Computed values

Compound & Space group & System & experiment & Theory & Remark & Result \\
\hline
D022 VPt3 & I4/mmm & - & a = 3.846, c = 7.796 Å & DFT (LDA) & - & unit cell dimension a 3.818 Å; lattice constant c 7.743 Å \\
hexagonal BaAl2O4 & P63 & - & - & r²SCAN+rVV10 & - & modulus of rigidity 43 GPa; Young's modulus E 111 GPa \\
monoclinic BiZnBa$_2$Sb & P2$_1$/m & - & - & r²SCAN+rVV10 & - & energy above the hull (EAH) 39 meV/atom; E$_{coh}$ per atom 3.26 eV per atom; crystal density 6.08 g/cm³; E$_{form}$ (SOC) -0.963 eV per atom \\
cubic Al$_4$Sb$_3$As & P$\bar{4}$3m & Co dopant on an Al site (Co$_\text{Al}$), at the defect's most favorable μ limit & - & r²SCAN+rVV10 with HSE06 band edges & - & E$_f$(q = +1, E$_F$ = E$_{VBM}$) 2.37 eV; E$_f$(q = 0, E$_F$ = E$_{VBM}$) 2.25 eV; E$_f$(q = -1, E$_F$ = E$_{VBM}$) 2.55 eV; E$_f$(q = -2, E$_F$ = E$_{VBM}$) 4.08 eV \\
Ca5TeSe4 & I4/m & - & - & r²SCAN+rVV10 & - & maximum phonon frequency 270 cm⁻¹; highest long-wavelength LO phonon frequency ω$_{LO}$ 270 cm⁻¹; average phonon frequency ⟨ω⟩ 147 cm⁻¹; Debye temperature from the mean phonon frequency 283 K; maximum phonon gap width Δω$_{max}$ 0 cm⁻¹; E$_{ZPE}$ 27.4 meV/atom \\
antifluorite dirhodium phosphide & - & (110)-oriented surface & - & DFT (r2SCAN) & - & surface energy σ 1.85 J/m^2 \\
rhombohedral Ge$_3$Si & R3m & - & - & DFT (PBEsol) & - & lowest Γ-point phonon frequency excluding acoustic modes (imaginary reported as negative) 65.98 cm⁻¹; isotropic average of the lattice thermal conductivity tensor at 300 K 44.61 W m⁻¹ K⁻¹; phonon thermal conductivity κ$_{ph}$ in the plane normal to c at 300 K 46.33 W m⁻¹ K⁻¹; c-axis κ$_{lat}$ at 300 K 41.18 W m⁻¹ K⁻¹; isotropic average of the lattice thermal conductivity tensor at 300 K in the absence of isotopic disorder 50.94 W m⁻¹ K⁻¹ \\
BaCdCO3F2 & P63/m & - & - & hybrid DFT (HSE06) & - & theoretical direct gap E$_g$,dir 5.583 eV \\
cubic Sc2O3 & Ia-3 & interstitial Ta & - & r²SCAN with HSE06 band edges & - & number of singly occupied orbitals in the -1 charge state 0.00 \\
Pr2Tl & Pmmn & - & - & DFT (r2SCAN) & 4f moments left out & d ln μ/d ln V of the magnetic moment μ 0.46; bulk modulus 47.2 GPa \\
tetragonal PdCoY$_2$ & P4/mmm & - & - & r²SCAN + spin-orbit coupling & - & orbital magnetic moment of cobalt with spins along c 0.053 Bohr magnetons; orbital magnetic moment of palladium with spins along c -0.001 Bohr magnetons; μ$_{orb}$ of Co (spins ∥ a) 0.057 Bohr magnetons; μ$_{orb}$ of Pd (spins ∥ a) 0.007 Bohr magnetons \\
tetragonal Pt$_4$Pd$_4$Sb & I4/mmm & - & - & DFT (r2SCAN) & - & B$_0$ 213 GPa \\
orthorhombic In$_2$Ra$_2$O$_5$ & Ima2 & In on the Ra site (In$_\text{Ra}$) & - & r²SCAN with HSE06 band edges & - & (0/+) charge transition level above the VBM 1.87 eV; (0/+) charge transition level below the CBM 0.01 eV \\
Sr3GeBr2 & Immm & - & - & hybrid DFT (HSE06) & - & total magnetic moment per atom 0.00 μB per atom \\
hexagonal PdCaTe & P$\bar{6}$m2 & - & - & DFT (PBEsol) & - & density of states N(E) averaged over approximately E$_F$ ± 0.2 eV 0.231 states/eV per atom; Fermi-surface average of v$_F$ 4.242 10⁵ m/s; G$_H$ 22.66 GPa; Young's modulus (Voigt–Reuss–Hill average) 61.02 GPa; elastic stiffness constant C$_{11}$ 136.7 GPa; elastic stiffness constant C$_{12}$ 99.32 GPa \\
LaPaV2O8 & I-4 & - & - & DFT (r2SCAN) & - & formation energy per atom -3.23 eV per atom \\
monoclinic InMnYSe$_3$ & P2$_1$/m & - & - & r²SCAN+rVV10 & - & energy above the hull (EAH) 70 meV/atom; E$_{coh}$ per atom 4.36 eV per atom; crystal density 4.98 g/cm³ \\
monoclinic CdSr$_2$S$_3$ & P2/m & (201)-oriented surface & - & r²SCAN+rVV10 & - & surface energy σ 0.48 J/m^2 \\
monoclinic erbium oxide hydroxide & - & - & - & DFT (r2SCAN) & - & frequency of the most intense IR-active phonon 122 cm⁻¹; intensity of the strongest infrared line 579 km/mol; total infrared absorption intensity 2311 km/mol; highest polar longitudinal optical phonon frequency 3816 cm⁻¹ \\
trigonal MnAs$_2$O$_6$ & P$\bar{3}$1m & - & - & r²SCAN+rVV10 & - & formation energy per atom -1.59 eV per atom \\
orthorhombic CuNi$_3$Zr$_4$ & Pmm2 & - & - & DFT (r2SCAN) & - & resistivity–mean free path product along the worst axis 24.7 ×10⁻¹⁶ Ω m²; transport spin polarization -10 % \\
monoclinic CrInAc$_2$S$_6$ & P2$_1$/c & - & - & DFT (r2SCAN) & - & theoretical smallest direct band-gap energy E$_g$,dir 1.12 eV; theoretical band gap with SOC 1.05 eV \\
hexagonal Ir$_3$YB$_4$ & P6$_3$/m & - & - & DFT (r2SCAN) & - & unscreened plasma energy of the conduction electrons 2.03 eV; minimum principal-axis bare plasma energy ħω_p,min 1.79 eV; lowest volume plasmon energy E$_p$ 9.46 eV; percentage of solar radiation absorbed by an opaque slab 53 %; visible light transmission (VLT) through a 10 nm film 20 %; width of the photon-energy range with hyperbolic dispersion 0.00 eV \\
cubic Ca$_4$Po$_3$S & Pm$\bar{3}$m & - & - & DD-r²SCANH & - & theoretical electronic band gap 2.84 eV \\